Calculated properties

Task: estimate the DFT (r2SCAN) result for NaYGeO4 (Pnma).
Answer: vibrational free energy (50 K) 65 meV/atom, vibrational free energy (100 K) 63 meV/atom, vibrational free energy (200 K) 54 meV/atom, vibrational free energy (298 K) 37 meV/atom, vibrational free energy (600 K) -52 meV/atom and vibrational free energy (1000 K) -226 meV/atom

Q: What does r2SCAN with HSE06 band edges give for a Ba vacancy (V$_\text{Ba}$) in Ba$_2$P$_2$TeO$_9$ (P$\bar{1}$) (Wyckoff 2i, at 0.37 0.81 0.42 in direct coordinates)?
A: The emission width at 300 K (electron capture at charge -1) is 0.78 eV.

Q: What does HSE06 with spin–orbit coupling give for electrons as charge carriers in Bi$_3$SbO$_7$ (P$\bar{1}$)?
A: The highest power factor over relaxation time (300 K) is 7.8 ×10¹⁰ W/(m K² s), the highest power factor over relaxation time (600 K) is 17 ×10¹⁰ W/(m K² s) and the highest power factor over relaxation time (900 K) is 22 ×10¹⁰ W/(m K² s).

Task: estimate the DFT (r2SCAN) result for Sc$_4$Ga$_2$Al$_5$ (P2/m).
Answer: absorption of a small sphere in water (400 to 700 nm) 14 μm²/μm³ and absorption of a small sphere in water (700 to 1350 nm) 6.4 μm²/μm³

Task: estimate the DFT (r2SCAN) result for Ta$_4$MoAs$_4$ (I4/m).
Answer: shear modulus 81 GPa and Young's modulus 204 GPa

Q: What does DFT (r2SCAN) give for ordered Au$_3$In$_{0.5}$Ga$_{0.5}$ (P4/mmm)?
A: The colour CIELAB (L*) is 86, the colour CIELAB (a*) is 1, the colour CIELAB (b*) is 15 and the colour CIELAB (C*) is 15.

Task: estimate the hybrid DFT (HSE06) result for Tl2Cu(CO3)2 (P21/c).
Answer: theoretical band gap 3.3 eV

Task: estimate the r2SCAN+rVV10 result for titanium nitride (001) on a vanadium disilicide (11$\bar{2}$1) (C40 type) substrate.
Answer: work of separation 2.01 J/m², work of adhesion (at most twice the metal's surface energy) 2.01 J/m², contact angle 83 degrees and spacing 2.14 Å

Task: estimate the r2SCAN with spin–orbit coupling result for BiNbO4 (Pnna).
Answer: r2SCAN gap with the coupling 3.25 eV
Measurements on it find a band gap of 3.08 eV (powder, diffuse reflectance).

Q: What does r2SCAN+rVV10 give for AgIn$_5$Te$_8$(1 0 3) surface (P$\bar{4}$2m) (top layer a half-occupied layer of AgIn, then 2 Te)?
A: The surface energy is 0.5 J/m².

Q: What does DFT (r2SCAN) give for Nb$_2$CN (Cmc2$_1$)?
A: The density of states within about 0.2 eV of the Fermi level is 0.499 states/eV per atom.

Task: estimate the DFT (PBEsol) result for Ta$_3$SnC (Cmcm).
Answer: elastic Debye temperature 291.1 K

Task: estimate the DFT (r2SCAN) result for ScIr$_2$Si$_2$ (I4/mmm).
Answer: resistivity times mean free path along worst axis 19.4 ×10⁻¹⁶ Ω m²

Task: estimate the hybrid DFT (HSE06) result for ordered Sr0.5Ca0.5InAlTe4 (P422, tetragonal).
Answer: theoretical band gap 1.3 eV

Q: What does DFT (r2SCAN) give for Au$_3$SnP$_7$ (P2$_1$/m)?
A: The electron mass (at 5° from the normal to the ab plane) is 0.14 m_e, the electron mass (along b) is 0.31 m_e and the electron mass (at 5° from a) is 2.7 m_e.

Q: What does DFT (r2SCAN) give for a dilute Co solute in V2IrB2 (Pnnm) (remark: it replaces Ir; with a chemical potential of -0.35 eV for the replaced atom)?
A: The heat of solution from its element is 0.08 eV.

Q: What does DFT (r2SCAN) give for Ag$_{15}$In$_4$Sb (P4/mmm)?
A: The interband ε2 (0.5 eV) is 98, the interband ε2 (0.75 eV) is 46, the interband ε2 (1 eV) is 28, the interband ε2 (1.25 eV) is 24, the interband ε2 (1.5 eV) is 15 and the interband ε2 (2 eV) is 7.5.

Q: What does DFT (r2SCAN) give for SrPdAuIn$_2$ (P4/nmm)?
A: The resistivity times mean free path along worst axis is 31.6 ×10⁻¹⁶ Ω m².

Q: What does DFT (r2SCAN) give for La$_3$RhPt$_8$ (R$\bar{3}$m)?
A: The theoretical band gap is 0.0 eV.

Task: estimate the DFT (r2SCAN) result for Cs$_2$Sr$_2$(CO$_3$)$_3$ (I2$_1$3).
Answer: gap slope with pressure 26.5 meV/GPa, theoretical gap slope with log volume -1.19 eV, theoretical least direct gap slope with log volume -1.18 eV and hydrostatic bulk modulus 44.9 GPa

Task: estimate the DFT (r2SCAN) result for ZrPt$_6$Cd (P4/mmm).
Answer: states at the Fermi level 0.73 per eV per atom

Q: What does r2SCAN+U give for Ca2TiWO6 (P21/c)?
A: The nearest neighbours (Ti–O) is 1.94 Å, the nearest neighbours (W–O) is 2.00 Å and the nearest neighbours (Ca–O) is 2.35 Å.

Task: estimate the r2SCAN+rVV10 result for UZr$_2$Se$_6$ (P$\bar{3}$1m).
Answer: electron density of states mass 5.9 m_e, effective density of conduction states at 300 K 3.6e+20 per cm³, distance to the next conduction band of its spin 0.22 eV, hole mass 1.2 m_e, hole density of states mass 1.7 m_e and effective density of valence states at 300 K 5.5e+19 per cm³

Q: What does r2SCAN with spin–orbit coupling give for Ag2HgGeTeS3 (Cm) (remark: The undoped crystal's own electrons and holes change the coefficient by 10 μV/K or more up to 10¹⁸ per cm³ at 300 K, up to 10¹⁹ at 600 K and up to 10²⁰ at 900 K, and the second set's often at heavier doping and lower temperature too. Those values, of which some even have their sign reversed, hang on the gap, and on giving electrons and holes the same relaxation time. r2SCAN usually makes a gap too narrow. HSE06 gives these bands a gap of 0.80 eV)?
A: The undoped conductivity over relaxation time (300 K) is 0.011 ×10¹⁸ per Ω m s, the undoped conductivity over relaxation time (600 K) is 0.38 ×10¹⁸ per Ω m s and the undoped conductivity over relaxation time (900 K) is 1.4 ×10¹⁸ per Ω m s.